First-principles data

At the r2SCAN+U+rVV10 level, TiO2(N2O4) (space group P-1) shows a calculated smallest valence-to-conduction band separation at the same k-point of 2.83 eV.
At the HSE06 level, CsSrInBr6 (space group P312, trigonal) shows a calculated smallest valence-to-conduction band separation at the same k-point of 4.15 eV, a calculated SOC-corrected band gap of 3.97 eV and a calculated lowest direct bandgap including spin-orbit interaction of 4.00 eV.
At the HSE06 level, BiScTe3 (space group R3m, rhombohedral) shows a calculated smallest valence-to-conduction band separation at the same k-point of 1.44 eV and a calculated SOC-corrected band gap of 0.00 eV.
According to HSE06, RbPm2F7 (space group Cmmm, orthorhombic) (remark: 4f levels left out) has a calculated smallest valence-to-conduction band separation at the same k-point of 8.36 eV.
According to r2SCAN+rVV10, Cs2TcIBr5 (space group I4mm, tetragonal) has a calculated smallest valence-to-conduction band separation at the same k-point of 1.60 eV and a calculated SOC-corrected band gap of 1.39 eV.
According to HSE06, AgRhSnS3 (space group Cmcm, orthorhombic) has a calculated smallest valence-to-conduction band separation at the same k-point of 0.65 eV, a calculated SOC-corrected band gap of 0.22 eV and a calculated lowest direct bandgap including spin-orbit interaction of 0.66 eV.
At the HSE06 level, ThH2Br2 (space group R-3m, rhombohedral) shows a calculated smallest valence-to-conduction band separation at the same k-point of 3.88 eV, a calculated SOC-corrected band gap of 3.54 eV and a calculated lowest direct bandgap including spin-orbit interaction of 3.71 eV.
According to HSE06, Na2SiN2 (space group Pbcn, orthorhombic) has a calculated smallest valence-to-conduction band separation at the same k-point of 3.69 eV and a calculated SOC-corrected band gap of 3.55 eV.
According to HSE06, YTeAt (space group Pmmn, orthorhombic) has a calculated smallest valence-to-conduction band separation at the same k-point of 2.04 eV, a calculated SOC-corrected band gap of 1.39 eV and a calculated lowest direct bandgap including spin-orbit interaction of 1.46 eV.
At the r²SCAN level, Ra2SrTi3O9 (space group Cmm2, orthorhombic) shows a calculated smallest valence-to-conduction band separation at the same k-point of 2.46 eV and a calculated SOC-corrected band gap of 2.25 eV.
At the HSE06 level, NaLiReF6 (space group P-31c) shows a calculated smallest valence-to-conduction band separation at the same k-point of 5.94 eV.
Measurements on BiOI0.75Cl0.25 (alloy, P4/nmm) find a band gap of 1.81 eV (optical absorption edge). At the HSE06 level, ordered BiOI0.75Cl0.25 (space group Amm2, orthorhombic) shows a calculated smallest valence-to-conduction band separation at the same k-point of 2.36 eV, a calculated SOC-corrected band gap of 1.89 eV and a calculated lowest direct bandgap including spin-orbit interaction of 1.89 eV.
According to HSE06, Rb5AgPoO2 (space group P4/mmm, tetragonal) has a calculated smallest valence-to-conduction band separation at the same k-point of 2.30 eV, a calculated SOC-corrected band gap of 1.76 eV and a calculated lowest direct bandgap including spin-orbit interaction of 1.78 eV.
At the HSE06 level, Fr2LiF3 (space group C2/m, monoclinic) shows a calculated smallest valence-to-conduction band separation at the same k-point of 7.13 eV, a calculated SOC-corrected band gap of 6.80 eV and a calculated lowest direct bandgap including spin-orbit interaction of 6.84 eV.
At the HSE06 level, Ra2UPuO6 (space group Fm-3m, cubic) shows a calculated smallest valence-to-conduction band separation at the same k-point of 2.50 eV.
At the HSE06 level, RbIrTe2 (space group R-3m, rhombohedral) shows a calculated smallest valence-to-conduction band separation at the same k-point of 1.68 eV, a calculated SOC-corrected band gap of 1.28 eV and a calculated lowest direct bandgap including spin-orbit interaction of 1.54 eV.
At the HSE06 level, Ag2CdSnS4 (space group Pm, monoclinic) shows a calculated smallest valence-to-conduction band separation at the same k-point of 0.42 eV, a calculated SOC-corrected band gap of 0.42 eV and a calculated lowest direct bandgap including spin-orbit interaction of 0.42 eV.
According to HSE06, C10H12MnN2O8S2 (space group P2_1/c, monoclinic) has a calculated smallest valence-to-conduction band separation at the same k-point of 3.91 eV.
At the r²SCAN level, Ra2HIO6 (space group Cm) shows a calculated smallest valence-to-conduction band separation at the same k-point of 2.93 eV and a calculated SOC-corrected band gap of 2.94 eV.
At the HSE06 level, LiFeN (space group Pnma, orthorhombic) shows a calculated smallest valence-to-conduction band separation at the same k-point of 0.82 eV.
At the HSE06 level, C34H32N2O4 (space group P-1, triclinic) shows a calculated smallest valence-to-conduction band separation at the same k-point of 2.54 eV and a calculated SOC-corrected band gap of 2.54 eV.
Experimentally, Bi2GeTe4 (R-3m) has a band gap of 0.23 eV and a density of 7.512 g/cm³ (trigonal, X-ray density). At the HSE06+D3 level, Bi2GeTe4 (space group R-3m) shows a calculated smallest valence-to-conduction band separation at the same k-point of 0.77 eV, a D_calc of 7.82 g/cc and a decomposition energy (negative if stable) of 6 meV atom⁻¹.
According to HSE06, Bi4FeAl7O18 (space group P2) has a calculated smallest valence-to-conduction band separation at the same k-point of 4.03 eV and a calculated SOC-corrected band gap of 3.95 eV.
At the HSE06 level, KNp(AsO4)2 (space group C2/m, monoclinic) shows a calculated smallest valence-to-conduction band separation at the same k-point of 2.98 eV.
At the r²SCAN level, K3Gd(BO3)2 (space group Pnnm, orthorhombic) shows a calculated smallest valence-to-conduction band separation at the same k-point of 3.70 eV.
At the vdW-DF2 level, NaB15 (space group Imma, orthorhombic) shows a calculated smallest valence-to-conduction band separation at the same k-point of 0.07 eV.
At the HSE06 level, PbY2NpO8 (space group Cmmm, orthorhombic) shows a calculated smallest valence-to-conduction band separation at the same k-point of 2.99 eV.
According to HSE06, Ca4PSe2Br (space group P2/m, monoclinic) has a calculated smallest valence-to-conduction band separation at the same k-point of 1.65 eV and a calculated SOC-corrected band gap of 1.64 eV.
According to HSE06, C5H12N2O (space group C2/c, monoclinic) has a calculated smallest valence-to-conduction band separation at the same k-point of 6.18 eV and a calculated SOC-corrected band gap of 6.06 eV.
According to r2SCANh, NaCu2TaS4 (space group Ama2) has a calculated smallest valence-to-conduction band separation at the same k-point of 2.90 eV, a D_calc of 3.94 g/cc and a decomposition energy (negative if stable) of 30 meV atom⁻¹.
At the r2SCAN+U level, LiMnTiO4 (space group C2/c, monoclinic) shows a calculated smallest valence-to-conduction band separation at the same k-point of 1.69 eV.
According to HSE06, CsNd2CuSe4 (space group C2/m, monoclinic) (remark: 4f levels left out) has a calculated smallest valence-to-conduction band separation at the same k-point of 0.65 eV.